crystal, symmetry, case, experiment, method, remark, result
BaNiCo2F8, P-1, -, -, r2SCAN+U, -, volume 14.1 Å^3/atom
Sr2LaNbO6, C2/m, -, -, GAM, doubtful: it includes the strain energy of another functional's geometry, ΔH_f -2.63 eV per atom
Sc4AuCBi, Cmcm, -, -, DFT-r2SCAN, -, volume 20.5 Å^3/atom
La3AlGe, C2/m, -, -, DFT-r2SCAN, -, Ge 4s orbital occupancy per atom 1.4; normalized first moment of the occupied Ge 4s projected density of states about E_F -7.78 eV; Ge 4p orbital occupancy per atom 2.9; normalized first moment of the occupied Ge 4p projected density of states about E_F -1.62 eV
PdCu2Be3, P-3m1, (10-12) surface plane, -, DFT-r2SCAN, -, surface formation energy 1.81 J/m2
Rb3Tl3PbCl8, R-3m, -, -, r2SCAN+rVV10 shifted to the HSE06 gap, -, refractive index at 589 nm (E ⊥ c) 1.83; refractive index n_c at 589 nm 1.82
P42/mnm IrO2(100) on I4mm BaSrTi2O6(100) [perovskite (110)], -, -, -, r2SCAN+rVV10, this method failed a lab check: work of separation, ideal work of separation (W_sep) 2.66 J/m2
C6H9N3S2, P21, +3% equibiaxial strain in (001), -, DFT (LDA), doubtful, direction-averaged hole mass m_h (harmonic mean) 7.569 m_e
amorphous Hf80Si20 oxynitride with 48% N, -, -, -, r2SCAN+rVV10, a learned potential made the glass; this method failed its lab check; its conductivities tend to be low, Allen–Feldman κ at 600 K 0.891 W/(m K)
VF4, I4/mmm, -, -, DFT-HSE06, -, calculated energy band gap 3.85 eV
Pr4O4(PO4)Cl, Pmn21, -, -, DFT-r2SCAN, -, largest component of the Pockels tensor 1.81 pm/V; (n³r)_max 13.4 pm/V; maximum electro-optic figure of merit n³r/ε (ε along the field) 0.80 pm/V
Nb9Mn4Ge, I4/mcm, -, -, DFT-r2SCAN, -, EFG V_zz (Ge) 12.6 ×10²¹ V/m²; asymmetry parameter η of the Ge EFG tensor 0.00; unsigned quadrupole coupling constant (QCC) of Ge 59.7 MHz; highest ν_NQR(Ge) 9.95 MHz
LuTaO4, Cmc21, -, LuTaO4 (P2/c): volume 11.92 Å³/atom (diffraction), SevenNet-l3i5 (machine-learned potential), -, volume 13.4 Å^3/atom
CaVSi2O6, C2/c, T = 600 K, -, r2SCAN+U, -, κ_L along a 3.7 W/(m K); LTC along the b-axis 3.3 W/(m K); lattice thermal conductivity along [001] 5.8 W/(m K)
SrRhSn5, P4/mmm, -, -, DFT-r2SCAN, -, wavelength of the reflectance dip 400 nm; R at the reflectance dip 56 %
C16H15ClN4O2, P-1, -, -, r2SCAN+rVV10, -, electron m* at 11° relative to [11−1] 3.1 m_e; electron m* at 18° relative to [1−11] 16 m_e
GaAlPSb, P-4m2, P = 1.5 GPa, -, DFT-r2SCAN, without LO-TO splitting, highest phonon wavenumber at q = 0 (without LO–TO splitting) 412 cm^-1
CaZn3O4, Cm, "N on O's site, site 2a at 0.31 0 0.29", -, r2SCAN with HSE06 band edges, further charges may be stable, 300 K emission peak width (FWHM) for capture of a VBM hole by the -1 charge state 0.43 eV
Fm-3m ZrO2(110) grown on I4/mmm SrO2(001), -, -, -, r2SCAN+rVV10 with HSE06 band edges, -, E_v(ZrO2) - E_v(SrO2) -0.89 eV; E_c(ZrO2) - E_c(SrO2) -0.60 eV
NiCuZnGa, F-43m, -, -, DFT-r2SCAN, -, elastic tensor component C11 170 GPa; elastic tensor component C12 147 GPa; elastic tensor component C44 100 GPa
TlCrO4Br, C2/m, -, -, DFT-r2SCAN, -, m_e* 1.70 m_e
Tb3Ni7B2, P63/mmc, -, -, DFT-r2SCAN, -, volume 13.1 Å^3/atom
GdDyCCl2, P3m1, -, -, r2SCAN+rVV10, -, electron density-of-states effective mass 0.86 m_e; conduction-band effective DOS at room temperature 2e+19 cm^-3; energy separation to the next conduction band of the same spin 3.46 eV; energy of the opposite-spin conduction band minimum above the CBM 0.36 eV; hole effective mass 1.4 m_e; m_h* (DOS) 6.0 m_e
L12 Ag3Au, -, -, -, DFT-r2SCAN, -, crystallographic density D_x 12.46 g/cc; decomposition energy ΔE_d (compound minus competing phases) -4 meV/atom; cohesion energy 3.06 eV per atom; Fermi-level density of states 0.25 per eV per atom